HSE06 gives Rh5Ta (space group Cmmm) (-0.5% biaxial strain in the (010) plane) a cell volume per atom of 14.0 Å3/atom.
vdW-DF3-opt2 predicts that CdO (space group Fm-3m) has a cell volume per atom of 13.1 Å3/atom. Experimentally, it has a volume of 12.94 Å³/atom (diffraction).
r²SCAN+rVV10 gives SnInAgBr6 (space group P42nm) a cell volume per atom of 31.1 Å3/atom.
r2SCAN gives TiZr2 (space group Cmcm) a cell volume per atom of 21.5 Å3/atom.